First-principles data

When SrSi2B2O8 (Pnma) is measured, the volume is 11.08 Å³/atom (diffraction).
Q: What does r²SCAN give for SrSi2B2O8 [Pnma]?
A: The V(300 K) is 11.24 Å³ per atom, the theoretical density at a temperature of 300 K is 3.33 g/cm³, the B_static is 92 GPa, the K(T = 0 K) is 93 GPa, the K(T = 300 K) is 93 GPa and the constant-pressure heat capacity at 300 K is 187 J/(mol K).

In experiments on FeTa2O6 (P42/mnm), the volume is 11.58 Å³/atom (diffraction) and the density is 8.17 g/cm³ (tapiolite (trirutile), calculated from X-ray cell).
Task: estimate the r2SCAN+U result for FeTa2O6 [P42/mnm].
Answer: V(300 K) 11.73 Å³ per atom, theoretical density at a temperature of 300 K 8.08 g/cm³, B_static 205 GPa, K(T = 0 K) 201 GPa, K(T = 300 K) 199 GPa and constant-pressure heat capacity at 300 K 172.8 J/(mol K)